La4HF3Cl8 [Imm2], at p = 0.5 GPa by HSE06+D3 -> a-axis length 4.117 Å, unit cell dimension b 25.59 Å, lattice constant c 7.155 Å, ρ 3.953 g/cm^3, average nearest-neighbor distance 2.653 Å, shortest H–neighbor distance in the first coordination shell 2.325 Å
HfZrCoSi2 [I-4m2] by r2SCAN -> a-axis length 3.857 Å, lattice constant c 11.20 Å, ρ 7.667 g/cm^3, average nearest-neighbor distance 2.526 Å, average distance from Hf to its 8 nearest neighbors 2.634 Å
TiNi2Si2 [I4/mmm] by r2SCAN -> a-axis length 3.590 Å, lattice constant c 9.879 Å
Rb2CO3 [P2_1/c] by BEEF-vdW -> a-axis length 6.030 Å, unit cell dimension b 10.326 Å, lattice constant c 7.536 Å, unit-cell angle β 97.21 °
ZrTaMo4 [Cmmm] by r2SCAN -> a-axis length 4.540 Å, unit cell dimension b 9.859 Å, lattice constant c 4.537 Å, ρ 10.73 g/cm^3, average nearest-neighbor distance 2.753 Å, shortest Ta–neighbor distance in the first coordination shell 2.850 Å
Hf2TaC2N [P3m1] by r2SCAN -> a-axis length 3.222 Å, lattice constant c 7.862 Å, ρ 13.53 g/cm^3, average nearest-neighbor distance 2.243 Å, minimum distance between any two atoms 2.197 Å
TiPdAu2 [Pmmn] by r2SCAN -> a-axis length 4.730 Å, unit cell dimension b 5.483 Å, lattice constant c 4.970 Å, ρ 14.12 g/cm^3, average nearest-neighbor distance 2.736 Å
CuAl [Cmcm] by r2SCAN -> a-axis length 2.805 Å, unit cell dimension b 9.466 Å, lattice constant c 4.000 Å, ρ 5.662 g/cm^3, average nearest-neighbor distance 2.478 Å, minimum distance from Cu to any other atom 2.455 Å [lab value: CuAl (η, C2/m): density = 5.31 g/cm³]
SbGaSe2Te, Br dopant on a Se site (Br_Se) (2-fold site) in a sheet, 1/8 substitution by PBEsol -> a-axis length 3.956 Å, unit cell dimension b 6.960 Å, distance between the outermost atomic planes 6.703 Å, avg. dopant–NN distance (2 neighbors) 2.761 Å, relative change in area per atom 1.258 %
SbNS2Cl6 [Immm] by HSE06+D3 -> a-axis length 7.167 Å, unit cell dimension b 8.043 Å, lattice constant c 9.497 Å, ρ 2.503 g/cm^3, average nearest-neighbor distance 2.106 Å [lab value: a = 7.07, b = 7.976, c = 9.299 Å (diffraction, on the paper's own axes)]
ordered Mg0.5Hg0.25Zn0.25S [I-42m], Sb dopant on a Zn site (Sb_Zn), 1/5 substitution by r2SCAN -> a-axis length 5.794 Å, lattice constant c 11.07 Å, avg. dopant–NN distance (4 neighbors) 2.672 Å, relative variation of the volume per atom 2.918 %
C-type Lu2O3 by HSE06+D3 -> a-axis length 10.315 Å [lab value: a = 10.391 Å]